r2SCAN+rVV10, quasi-harmonic to first order, at constant pressure predicts that CuMgScS3 in R3m has a constant-pressure heat capacity Cp at 300 K computed with the r2SCAN functional of 138.6 J/(mol K).

r2SCAN, quasi-harmonic to first order, at constant pressure, with the electrons' part, if any gives ThRuSi3 in I4mm a constant-pressure heat capacity Cp at 300 K computed with the r2SCAN functional of 114.0 J/(mol K).

r2SCAN, quasi-harmonic to first order, at constant pressure, with the electrons' part, if any predicts that Ca4U2O9 in Cc has a constant-pressure heat capacity Cp at 300 K computed with the r2SCAN functional of 312 J/(mol K).

r2SCAN, quasi-harmonic to first order, at constant pressure, with the electrons' part, if any predicts that CoNiBeSi in F-43m has a constant-pressure heat capacity Cp at 300 K computed with the r2SCAN functional of 84.8 J/(mol K).

r2SCAN, quasi-harmonic to first order, at constant pressure, with the electrons' part, if any gives LaEu3Pd4 in Im-3m a constant-pressure heat capacity Cp at 300 K computed with the r2SCAN functional of 208.0 J/(mol K).

r2SCAN, quasi-harmonic to first order, at constant pressure, with the electrons' part, if any predicts that BaTb2NiO5 in Immm has a constant-pressure heat capacity Cp at 300 K computed with the r2SCAN functional of 192.6 J/(mol K).

r2SCAN, quasi-harmonic to first order, at constant pressure, with the electrons' part, if any gives lanthanum tantalate (LaTaO4) in C2/c a constant-pressure heat capacity Cp at 300 K computed with the r2SCAN functional of 118.2 J/(mol K).

r2SCAN, quasi-harmonic to first order, at constant pressure, with the electrons' part, if any gives Rb4Au2O in I4/mmm a constant-pressure heat capacity Cp at 300 K computed with the r2SCAN functional of 177.1 J/(mol K).

r2SCAN, quasi-harmonic to first order, at constant pressure gives elpasolite Cs2NaScF6 in Fm-3m a constant-pressure heat capacity Cp at 300 K computed with the r2SCAN functional of 235 J/(mol K).

r2SCAN, quasi-harmonic to first order, at constant pressure, with the electrons' part, if any predicts that Sr2FeSi2O7 in P-42_1m has a constant-pressure heat capacity Cp at 300 K computed with the r2SCAN functional of 217 J/(mol K).

r2SCAN, quasi-harmonic to first order, at constant pressure, with the electrons' part, if any predicts that Tm2NiAs2 in P63/mmc has a constant-pressure heat capacity Cp at 300 K computed with the r2SCAN functional of 121.0 J/(mol K).

r2SCAN, quasi-harmonic to first order, at constant pressure, with the electrons' part, if any gives boron suboxide (B6O) in R-3m a constant-pressure heat capacity Cp at 300 K computed with the r2SCAN functional of 72.1 J/(mol K). Experimentally, B0.857143O0.142857 (alloy, R-3m) has a heat capacity of 10.24 J/(mol K) (298.15 K, calorimetric data of Tsagareishvili et al.).